DFT results

- AlB4N5 [Imm2], at 12 GPa: MN15 computed minimum direct energy gap 6.465 eV
- YInAl2N4 [I-4, #82], under biaxial strain of +1.5% in the (001) plane: HSE computed minimum direct energy gap 3.285 eV, strain energy per atom 2.183 meV/atom, avg. in-plane stress (+ = tension) 1.734 GPa
- Sc2AsPO6 [R3m, #160]: r2SCAN+rVV10 computed minimum direct energy gap 3.900 eV
- NaCdIrH6 [F-43m, #216]: HSE computed minimum direct energy gap 4.899 eV
- SbNO [I212121, #24], -3% [001] uniaxial strain: r2SCANh computed minimum direct energy gap 2.755 eV
- Bi4As2Se3 [P-3m1, #164], -2% [1-100] uniaxial strain: r2SCAN+D3(BJ) computed minimum direct energy gap 0.540 eV
- tin disulfide [Pnnm, #58]: HISS computed minimum direct energy gap 1.107 eV [lab value: SnS2 (CdI2 type, P-3m1): smallest direct gap = 2.88 eV (single crystal, forbidden direct transitions, optical absorption)]
- lead(II) oxide [Pnma, #62], ultrathin sheet, layer count 4: BEEF-vdW computed minimum direct energy gap 2.094 eV [lab value: bulk PbO (P4/nmm): smallest direct gap = 2.84 eV (300 K, optical absorption)]
- Ta3NbO10 [P1, #1], -1.5% [100] uniaxial strain: HSE computed minimum direct energy gap 4.615 eV
- Lu2Cu2SrPbS6 [Amm2, #38]: EV93 computed minimum direct energy gap 1.930 eV
- CaCdI4 [C2/m, #12], ultrathin sheet, 1L: HSE06+D3 computed minimum direct energy gap 3.649 eV, hole effective mass (harmonic mean over directions) 0.828 m_e
- Mg2CdZnTe4 [Cm, #8]: evGW0@r2SCAN computed minimum direct energy gap 2.802 eV
- SrAg2PbCl6 [R-3, #148], pressure: 3 GPa: HISS computed minimum direct energy gap 5.285 eV
- bismuth selenide [R-3c, #167]: HSE computed minimum direct energy gap 1.491 eV [lab value: Bi2Se3 (quintuple-layer structure, R-3m): band gap = 0.3 eV (ARPES)]
- Cs2TlAs [Amm2, #38]: HSE12 computed minimum direct energy gap 0.853 eV
- Na3TeF [Pm-3m, #221], ε_biax = -2.4% in the (001) plane, all other strains zero: r2SCAN+D3(BJ) computed minimum direct energy gap 3.602 eV
- tetragonal lead titanate [P4mm, #99]: GGA-PBEsol computed minimum direct energy gap 2.343 eV
- In5Ga2P7 [I-4m2, #119], at the lattice parameters of In5Ga2As7: PBEsol+D3(BJ) (remark: doubtful: the gap is so narrow that the bands may be crossed or inverted) computed minimum direct energy gap 0.141 eV
- delafossite copper gallium oxide [R-3m, #166]: HISS computed minimum direct energy gap 4.646 eV [lab value: CuGaO2 (Pna21): band gap = 1.47 eV (powder, diffuse reflectance absorption edge)]
- NaIO3 [P63]: vdW-DF3-opt2 computed minimum direct energy gap 3.620 eV
- Ba2ZnS3 [Pnma], +0.8% biaxial strain in the (001) plane: HISS computed minimum direct energy gap 3.282 eV [lab value: unstrained Ba2ZnS3 (Pnma): band gap = 3.18 eV (powder, optical absorption spectrum)]
- ScHSSe [Cmc21, #36]: HSE06+D3(BJ) computed minimum direct energy gap 2.485 eV, hole effective mass (harmonic mean over directions) 0.501 m_e
- AgCd2AlS4 [I-42m, #121]: TPSSh computed minimum direct energy gap 2.215 eV
- SrCa4O5 [C2/m], (010) surface, 6.8 Å film: HSE computed minimum direct energy gap 3.273 eV